Simulation summary

BiSF (space group P6<sub>3</sub>mc); hybrid DFT (HSE06); calculated least direct gap: 2.67 eV; calculated band gap with spin-orbit coupling: 1.73 eV; calculated least direct gap with spin-orbit coupling: 1.94 eV
MgInPuCl6 (space group P-31c); hybrid DFT (HSE06); calculated least direct gap: 3.18 eV
Y<sub>2</sub>FeRuO<sub>7</sub> (space group Imma); hybrid DFT (HSE06); calculated least direct gap: 1.09 eV
BiTa7O19 (space group P-6c2); hybrid DFT (HSE06); calculated least direct gap: 4.50 eV; calculated band gap with spin-orbit coupling: 4.07 eV; density: 8.82 g/cm³; energy above competing phases: -7 meV/atom
Cu2Ga2Te3S (space group C2); hybrid DFT (HSE06); calculated least direct gap: 1.48 eV; calculated band gap with spin-orbit coupling: 1.32 eV; calculated least direct gap with spin-orbit coupling: 1.32 eV
MgZnIn<sub>4</sub>Ge<sub>2</sub>N<sub>8</sub> (space group Pm); r2SCANh; calculated least direct gap: 1.85 eV; density: 6.26 g/cm³
Ti<sub>2</sub>SnO<sub>6</sub> (space group P-42<sub>1</sub>m); r2SCANh; calculated least direct gap: 3.30 eV; density: 5.27 g/cm³
NaTi2V3O12 (space group R-3c); hybrid DFT (HSE06); calculated least direct gap: 3.79 eV; calculated band gap with spin-orbit coupling: 3.59 eV
ZnSb2O6 (space group P-31m); hybrid DFT (HSE06); calculated least direct gap: 3.60 eV; calculated band gap with spin-orbit coupling: 3.47 eV; calculated least direct gap with spin-orbit coupling: 3.60 eV [observed: ZnSb2O6 (P42/mnm): optical gap = 3.38 eV (the weak onset of a forbidden direct transition, at an unstated temperature, from a Tauc plot, on a single crystal), band gap = 3.35 eV (powder, UV-vis diffuse reflectance)]
C<sub>16</sub>H<sub>16</sub>Se<sub>4</sub> (space group P2<sub>1</sub>/c); r2SCAN+rVV10; calculated least direct gap: 2.32 eV
Ac<sub>2</sub>MgRuO<sub>6</sub> (space group Fm-3m); hybrid DFT (HSE06); calculated least direct gap: 1.92 eV
zinc-blende InAs; hybrid DFT (HSE06); calculated least direct gap: 0.35 eV [observed: band gap = 0.35 eV (bulk)]
SrZrSi<sub>2</sub>O<sub>7</sub> (space group C2); hybrid DFT (HSE06); calculated least direct gap: 6.58 eV; calculated band gap with spin-orbit coupling: 6.48 eV
Sr<sub>2</sub>MnGaO<sub>5</sub> (space group Fmmm); r2SCAN+U; calculated least direct gap: 1.64 eV
Rb2U3OsO12 (space group C2/m); hybrid DFT (HSE06); calculated least direct gap: 2.23 eV
ZnBr<sub>2</sub>·2H<sub>2</sub>O (space group Immm); hybrid DFT (HSE06); calculated least direct gap: 5.04 eV; calculated band gap with spin-orbit coupling: 4.90 eV; calculated least direct gap with spin-orbit coupling: 4.90 eV